First-principles data

Within SCAN+rVV10, tetragonal barium aluminum tantalate [#123] is found to have a computed bandgap energy of 1.21 eV.
Within DFT (r2SCAN), tetragonal ScIr5Ga4 [#123] is found to have an ε_2 at 3 eV excluding the intraband (Drude) term of 14 and an ε_2 at 5 eV excluding the intraband (Drude) term of 10.
monoclinic CH7N7O4 [#7] (+1.2% isotropic strain within the (001) plane) was studied in HSE06+D3(BJ), where its computed minimum direct band gap equals 3.902 eV.
Within DFT (r2SCAN), monoclinic Nb3TeS [#11] is found to have a L* (CIELAB colour) of 76, a CIE 1976 a* coordinate of 1, a color parameter b* of -2 and a chroma C* of 2.
Within DFT (r2SCAN), the (001) facet of tetragonal Mg5AgIn4 [#123] (In-terminated, with Mg, In, Mg and Ag beneath) is found to have a work function φ of 4.27 eV.
tetragonal TiTaC2 [#123] was studied in DFT (r2SCAN), where its Ti 3d PDOS at E_F (states/eV/Ti atom) equals 0.47, its Ta 5d PDOS at E_F (states/eV/Ta atom) equals 0.35 and its C 2p PDOS at E_F (states/eV/C atom) equals 0.14.
orthorhombic CaMgPtO4 [#62] was studied in DFT (r2SCAN), where its enthalpy of formation equals -2.05 eV per atom.
Within DFT (r2SCAN), Ca2Pd3Au [R-3m] is found to have a bulk elastic modulus of 103 GPa.
Within DFT (r2SCAN), ScZr2Ru3 [P4/mmm] is found to have an electric field gradient (EFG) V_zz at scandium nuclei of -0.04 ×10²¹ V/m².
rhombohedral Li2TlPBr6 [#148] was studied in PET-OMat-S (machine-learned potential), where its C44 equals 5.10 GPa, its ν (Hill average) equals 0.277, its longitudinal sound speed in the polycrystalline material equals 2.482 km s⁻¹, its transverse acoustic velocity v_T in polycrystalline form equals 1.378 km s⁻¹ and its elastic Debye temperature θ_D equals 145.4 K.
Y3Au3Ag3AlGa2 [Imm2] was studied in DFT (r2SCAN), where its average nearest-neighbor distance around Ga (CN = 8) equals 2.999 Å.
A random mixed crystal of Cd0.636Pb0.364Te [#216] was studied in r2SCAN+rVV10 (remark: The cell didn't keep the structure that is given, since the atoms of one kind of site moved 0.83 Å together, its atoms lie 0.57 Å (rms) from their sites and it was strained by 42%, so its values are those of a distorted form; The semilocal gap was 0.15 eV narrower at other k-points than at the end members' valleys, so the gap is too wide by about that), where its enthalpy of formation equals -0.43 eV per atom.
orthorhombic V2Ru3Si [#65] was studied in DFT (r2SCAN), where its normalized volume derivative of the magnetic moment, (V/M)(dM/dV) equals 3.82 and its B equals 263 GPa.
trigonal Y2IrPd3In2 [#156] was studied in DFT (r2SCAN), where its elastic stiffness constant C11 equals 177 GPa, its elastic stiffness constant C12 equals 103 GPa, its elastic stiffness constant C13 equals 84.8 GPa, its elastic stiffness constant C33 equals 155 GPa, its elastic stiffness constant C44 equals 35.8 GPa and its elastic stiffness constant C14 equals -0.6 GPa.
cubic Cu3Sn [#221] was studied in DFT (r2SCAN), where its modulus of elasticity in shear equals 46.7 GPa, its modulus of elasticity equals 125 GPa, its Poisson's ratio σ equals 0.33, its density ρ equals 9.15 g cm⁻³, its B equals 126 GPa and its universal anisotropy index (5G_V/G_R + K_V/K_R − 6) equals 0.29. As measured, Cu3Sn (Pmmn) has a shear modulus of 41.69 GPa (293 K, from Young's modulus and Poisson's ratio measured in compression) and a bulk modulus of 113.8 GPa (ultrasonic pulse-echo). As measured, Cu3Sn (phase not stated) has a Poisson's ratio of 0.299 (298 K) and a density of 8.9 g/cm³ (298 K). As measured, Cu3Sn (ε, orthorhombic, Cmcm) has a Young's modulus of 133.49 GPa.
trigonal CaCo2F6 [#162] was studied in r2SCAN+U, where its mass-specific isochoric heat capacity at 298 K equals 0.712 J/g·K.
monoclinic In3WO6 [#6] was studied in DFT (r2SCAN), where its density ρ equals 6.42 g cm⁻³, its formation energy with respect to competing phases equals 36 meV per atom, its cohesive energy of the solid equals 5.05 eV per atom and its D(E_F) equals 0.06 per eV per atom.
trigonal ordered BiSeI0.5Cl0.5 [#156] was studied in r2SCAN+rVV10, where its energy above the convex hull equals 19 meV per atom, its cohesive energy of the solid equals 2.85 eV per atom, its density ρ equals 6.36 g cm⁻³ and its formation energy E_f calculated with spin–orbit coupling (SOC) equals -0.542 eV per atom.
Within DFT (r2SCAN), monoclinic UCrP [#11] is found to have a U 6d PDOS at E_F (states/eV/U atom) of 0.16, a U 5f PDOS at E_F (states/eV/U atom) of 1.28, a Cr 3d PDOS at E_F (states/eV/Cr atom) of 0.43 and a P 3p PDOS at E_F (states/eV/P atom) of 0.075.
Within r2SCAN+rVV10 with HSE06 band edges, monoclinic As2Te3(001) on a rhombohedral La2GeI2(0001) substrate is found to have a valence band offset E_v(film) − E_v(substrate) of 0.27 eV and a conduction band offset E_c(film) − E_c(substrate) of 0.30 eV.
NiAs-type PtSn was studied in DFT-PBEsol, where its volume per atom equals 20.0 Å³/atom. Measurements on it find a volume of 19.78 Å³/atom (diffraction).
Within DFT (r2SCAN), tetragonal AgZn2MnSe4 [#121] is found to have an enthalpy of formation of -0.64 eV per atom.
Within BEEF-vdW, orthorhombic W3TaB4 [#38] (+1% isotropic strain within the (100) plane) is found to have a computed bandgap energy of 0.00 eV.
Zr3AlC2 MAX phase [#194] was studied in DFT (r2SCAN), where its thermal expansion coefficient along the a axis at 300 K equals 7.4 ×10⁻⁶ K⁻¹, its thermal expansion coefficient along the b axis at 300 K equals 7.4 ×10⁻⁶ K⁻¹ and its coefficient of thermal expansion (CTE) in the c direction at 300 K equals 5.8 ×10⁻⁶ K⁻¹. Experiment gives it a linear thermal expansion coefficient of 7.6 10⁻⁶/K (polycrystal, in the basal plane, 298 to 673 K, variable-temperature XRD) and a linear thermal expansion coefficient of 9.5 10⁻⁶/K (polycrystal, along c, 298 to 673 K, variable-temperature XRD).